Simulation summary

| compound | symmetry | case | expt. | method | remark | result |
|---|---|---|---|---|---|---|
| Fe6Sn6Zr | P6/mmm, No. 191 | - | - | DFT (r2SCAN) | - | volume per atom 17.1 Å³ per atom |
| P2S6Sr2 | P2_1/c, No. 14 | - | - | DFT (r2SCAN) | - | strongest IR peak position 576 1/cm; integrated molar absorption coefficient of the strongest IR band 670 km/mol; total infrared intensity 2666 km/mol; highest infrared-active longitudinal optical mode frequency 626 1/cm |
| hcp Sr | P63/mmc | - | Sr (fcc, Fm-3m): Debye temperature = 148 K | PET-OMAD-S (machine-learned potential) | - | Debye temperature (elastic) 132.2 K |
| AsAuSn | C2, No. 5 | p-type transport | - | r2SCAN with spin–orbit coupling | The undoped crystal's own electrons and holes change the coefficient by 10 μV/K or more up to 10¹⁹ per cm³ at 300 K, up to 10²⁰ at 600 K and up to 10²⁰ at 900 K, and the second set's often at heavier doping and lower temperature too. Those values, of which some even have their sign reversed, hang on the gap, and on giving electrons and holes the same relaxation time. r2SCAN usually makes a gap too narrow. HSE06 gives these bands a gap of 0.14 eV | Seebeck coefficient at 600 K and a carrier concentration of 1e+18 cm⁻³ -41 uV/K; Seebeck coefficient at 600 K and a carrier concentration of 1e+19 cm⁻³ 8 uV/K; Seebeck coefficient at 600 K and a carrier concentration of 1e+20 cm⁻³ 152 uV/K; Seebeck coefficient at 600 K and a carrier concentration of 1e+21 cm⁻³ 69 uV/K |
| CuAuZn2 | I-4m2 | - | CuAuZn2 (Fm-3m): volume = 14.38 Å³/atom (diffraction) | DFT (r2SCAN) | - | volume per atom 14.1 Å³ per atom |
| half-Heusler GeIrNb | - | p-type transport | - | HSE06 with spin–orbit coupling | - | max. power factor/τ (Seebeck magnitude ≥ 100 μV/K, T = 300 K) 32 ×10¹⁰ W/(m K² s) |
| BaClF4H6N3Zn3 | P1, No. 1 | - | - | DFT (r2SCAN) | - | ρ_calc 3.23 g/cm³; decomposition energy (negative if stable) 88 meV atom⁻¹; cohesive energy (E_coh) 3.61 eV per atom |
| AsTa | I4_1md, No. 109 | uniaxial strain ∥ [100]: -1% | - | r2SCAN+D3(BJ)-ATM | - | elastic strain energy 1.050 meV atom⁻¹; uniaxial normal stress (compression negative) -1.881 GPa |